Simulation summary

At the r2SCAN meta-GGA level, Li2MgUS4 in P2/m, #10 shows a ΔH_f of -1.68 eV per atom.

According to r2SCAN+U+rVV10, FeUCl6 in C2/m, #12 has a mean Bader basin volume V_Bader of Fe of 10.8 Å^3, a mean Bader basin volume V_Bader of U of 18.8 Å^3 and a mean Bader basin volume V_Bader of Cl of 29.6 Å^3.

According to r2SCAN meta-GGA, SrPbTeO6 in P-31c, #163 has an energy offset between the first and second valence bands of 0.00 eV.

According to DFT (PBEsol), Cd3Zn3TeS3Se2 in Cm, #8 has a volume of 24.3 Å^3/atom.

At the HSE06 + spin-orbit coupling level, electrons as charge carriers in ordered BaZr0.75Ti0.25O3 in I4mm, #107 shows a S at carrier concentration 1e+18 cm⁻³ and T = 600 K of -663 uV/K, a S at carrier concentration 1e+19 cm⁻³ and T = 600 K of -466 uV/K, a S at carrier concentration 1e+20 cm⁻³ and T = 600 K of -276 uV/K and a S at carrier concentration 1e+21 cm⁻³ and T = 600 K of -115 uV/K.

According to a Pourbaix diagram (r2SCAN, with tabulated energies of ions and oxides), LaPd3Si in P4mm, #99 (pH: 7) has a Gibbs free energy relative to the stable Pourbaix phases at 1.23 V and pH 7 of 3.42 eV per atom, a dissolved plus gaseous atom fraction on an O- and H-free basis (pH = 7, E = 1.23 V) of 40 % and a V(O-containing solid products)/V(parent) at pH 7, E = 1.23 V of 0.8.

According to r2SCAN+U, NaNpGeO5 in C2/c, #15 has a Np spin moment magnitude (with SOC) of 1.71 Bohr magnetons.

According to r2SCAN meta-GGA, V2AuAl in P4/mmm has a size of the Al NMR quadrupolar coupling C_Q of 6.07 MHz and a max. NQR freq. (Al) of 1.82 MHz.

According to r2SCAN+rVV10, Ba4AuTe3 in Pmmm, #47 has a mass per unit volume of 5.61 g/cm³.

According to r2SCAN+U, AgFeO2 in C2/c, #15 has an electron effective mass of 1.40 m_0.

At the r2SCAN meta-GGA level, ScPt6Al in P4/mmm, #123 shows a C11 of 321 GPa, a C12 of 187 GPa, a C13 of 188 GPa, a C33 of 326 GPa, a C44 of 115 GPa and a C66 of 110 GPa.

According to HSE06 hybrid DFT, a random alloy of Zn2MoO4(Se0.7Te0.3O3) in P21 has a calculated energy gap of 5.05 eV.

According to DFT (PBEsol), Ca2Zn2S3Se in Pm has a lowest q = 0 optical phonon frequency ν_opt (minus sign if imaginary) of 41.78 1/cm, a one-third of the trace of the high-frequency dielectric tensor of 5.396 and a long-wavelength refractive index n_∞ averaged over polarisation directions of 2.323.

According to r2SCAN meta-GGA, Ag2Cr2VS6 in C2/m, #12 has a mean combined spin moment of each Cr atom and the polarization it induces of 2.88 Bohr magnetons and a mean combined spin moment of each V atom and the polarization it induces of 1.24 Bohr magnetons.

According to r2SCAN+rVV10, NdSmGeI2 in P3m1, #156 has a ΔH_f of -1.45 eV per atom.

According to HSE12, LaNi4Sn in Cmmm, #65 has a calculated energy gap of 0.00 eV.

According to r2SCAN meta-GGA, Ba2CaWN4 in Fddd, #70 (at 300 K) has an upper cut-off frequency enclosing 90% of the integrated spectral thermal conductivity κ(ω) for 100 nm grains of 375 1/cm.

According to r2SCAN meta-GGA, CaAg2Si2 in Pmma, #51 has a net magnetic moment μ of 0.00 Bohr magnetons per atom.

At the r2SCAN meta-GGA level, ScPdPtZn in I-4m2, #119 shows a C11 of 197 GPa, a C12 of 129 GPa, a C13 of 137 GPa, a C33 of 205 GPa, a C44 of 77.4 GPa and a C66 of 92.0 GPa.

At the HSE06 + spin-orbit coupling level, holes in the valence band of AuGeP in C2, #5 shows a maximum power factor divided by relaxation time at 300 K of 17 ×10¹⁰ W/(m K² s), a maximum power factor divided by relaxation time at 600 K of 56 ×10¹⁰ W/(m K² s) and a maximum power factor divided by relaxation time at 900 K of 99 ×10¹⁰ W/(m K² s).

At the r2SCAN meta-GGA level, Sr2GaNbO6 in C2/m, #12 shows a phonon cut-off frequency ν_max of 835 1/cm, an arithmetic mean of the phonon frequencies of 320 1/cm, a Debye temperature from the mean phonon frequency of 615 K, a largest phonon DOS gap of 110 1/cm, a zero-point energy of 59.6 meV/atom and a specific heat at constant volume at 298 K of 0.460 J/g·K.

According to r2SCAN+U, Na4MgNi4O10 in P1, #1 has a hole effective mass at 10° from [111] of 5.2 m_0, a hole effective mass at 15° from [11−1] of 14 m_0 and a hole effective mass at 8° from [1−10] of 32 m_0.

According to r2SCAN meta-GGA, Ca2MgGaN in P4/mmm has a dip position in the reflection spectrum of 520 nm and a reflectance at the local minimum of the reflection spectrum of 26 %.

At the r2SCAN meta-GGA level, KGdPdO3 in C2/m, #12 shows a paramagnetic Curie temperature θ_p of -10 K.